Laboratory data

Eu2Si (Pnma, Z = 4, diffraction) was studied experimentally, and its unit-cell volume equals 370.5 Å³.
As measured, ZrSe2 (C6, P-3m1, 3 atoms per cell) is found to have a unit-cell volume of 75.47 Å³.
V8C7 (P4132, Z = 4) was studied experimentally, and its unit-cell volume equals 579.1 Å³.
As measured, CH2 (P21/c, Z = 16, 150 K, diffraction) is found to have a unit-cell volume of 380.9 Å³.
NaBr (cubic, Fm-3m, Z = 4) was studied experimentally, and its unit-cell volume equals 213.5 Å³.
BaPt4Ge12 (Im-3, 34 atoms per cell, powder, 295 K, Guinier X-ray diffraction) was studied experimentally, and its unit-cell volume equals 656.9 Å³.
As measured, NiSi2 (fluorite, Fm-3m, Z = 4) is found to have a unit-cell volume of 157 Å³.
Te4O9 (R-3, hexagonal axes, 78 atoms per cell, single crystal, X-ray diffraction) was studied experimentally, and its unit-cell volume equals 1090 Å³.
As measured, Li3N (C32 type (approximately), P6/mmm, 4 atoms per cell) is found to have a unit-cell volume of 45.01 Å³.
LiAlO2 (R-3m, hexagonal axes, 12 atoms per cell, powder, X-ray diffraction) was studied experimentally, and its unit-cell volume equals 96.54 Å³.
As measured, Th3Si2 (P4/mbm, Z = 2, diffraction) is found to have a unit-cell volume of 255 Å³.
CeGa2 (P6/mmm, 3 atoms per cell, powder, X-ray diffraction) was studied experimentally, and its unit-cell volume equals 69.33 Å³.
As measured, C (rhombohedral graphite, R-3m, hexagonal axes, 6 atoms per cell) is found to have a unit-cell volume of 52.83 Å³.
Cs2NbAgSe4 (Fddd, Z = 8, diffraction) was studied experimentally, and its unit-cell volume equals 2233 Å³.
CrSi2 (C40, P6222, Z = 3) was studied experimentally, and its unit-cell volume equals 107.4 Å³.
ZrB2 (AlB2 type, P6/mmm, Z = 1) was studied experimentally, and its unit-cell volume equals 30.33 Å³.
As measured, LiHg (CsCl type, Pm-3m, 2 atoms per cell, 298 K) is found to have a unit-cell volume of 35.61 Å³.
CrCuS2 (R3m, hexagonal axes, 12 atoms per cell, 4 K, diffraction) was studied experimentally, and its unit-cell volume equals 194.4 Å³.
As measured, NiFe2O4 (spinel, Fd-3m, Z = 8, inverse spinel) is found to have a unit-cell volume of 582.9 Å³.
As measured, Ti3Au (A15, Pm-3n, 8 atoms per cell) is found to have a unit-cell volume of 132.2 Å³.
Ho3Al2Ni6 (Im-3m, Z = 4, diffraction) was studied experimentally, and its unit-cell volume equals 702.1 Å³.
NaNO3 (soda niter (calcite type), R-3c, hexagonal axes, 30 atoms per cell, 298 K, X-ray diffraction) was studied experimentally, and its unit-cell volume equals 374.6 Å³.
As measured, Hg4Pt (Im-3m, 10 atoms per cell, diffraction) is found to have a unit-cell volume of 238.3 Å³.
As measured, CoSi2 (Fm-3m, Z = 4) is found to have a unit-cell volume of 154.4 Å³.
As measured, NaYbCO3F2 (Pnma, 32 atoms per cell, 298 K, diffraction) is found to have a unit-cell volume of 392.7 Å³.
As measured, K2P3H7O9 (P-1, 42 atoms per cell, diffraction) is found to have a unit-cell volume of 530.6 Å³.
As measured, CdAl2S4 (spinel, Fd-3m, Z = 8, high-pressure phase made at 4.5 GPa and 400 C) is found to have a unit-cell volume of 1074 Å³.
EuSi2Ag2 (I4/mmm, Z = 2, diffraction) was studied experimentally, and its unit-cell volume equals 194.8 Å³.
As measured, Fe2VO4 (spinel, Fd-3m, 56 atoms per cell) is found to have a unit-cell volume of 596.7 Å³.
As measured, Ge30P16Te8 (type I clathrate, Pm-3n, Z = 1) is found to have a unit-cell volume of 1105 Å³.
Ru2Zr (MgZn2 type (C14), P63/mmc, 12 atoms per cell) was studied experimentally, and its unit-cell volume equals 193.5 Å³.
TiFe2 (P63/mmc, Z = 4, diffraction) was studied experimentally, and its unit-cell volume equals 156 Å³.